Computed values

Compound & Symmetry & Functional & Incompressibility [GPa] & observed \\
\hline
MnCo$_4$Ga$_3$ & R-3m & PBEsol & 204 & - \\
ZrTiInN & P-3m1 & r2SCAN & 143 & - \\
K$_2$Pd$_2$V$_2$OS$_7$ & P2$_1$ & r2SCAN+U+rVV10 & 22 & - \\
HfCoIn & Cmcm & r2SCAN & 100 & - \\
HP-LaPdSn & - & r2SCAN & 88 & - \\
La$_4$RhPtTe$_2$ & P2/m & r2SCAN+rVV10 & 65 & - \\
stannite-type Cu$_2$ZnSnS$_4$ & - & PBEsol & 79 & Cu2ZnSnS4 (ordered kesterite, I-4): bulk modulus = 74 GPa (300 K, high-pressure powder XRD) \\
ZrMo$_5$ & P4/mmm & PET-OMat-S (machine-learned potential) & 207 & - \\
Y$_2$RhSnSi & C2/m & r2SCAN & 94 & - \\
CaMgH$_2$N$_2$ & Pnnm & PET-OMat-S (machine-learned potential) & 88 & - \\
KNaLa$_2$TiVO$_8$ & P4mm & r2SCAN & 95 & - \\
NiCoP2O7 & C2 & r2SCAN+U & 147 & - \\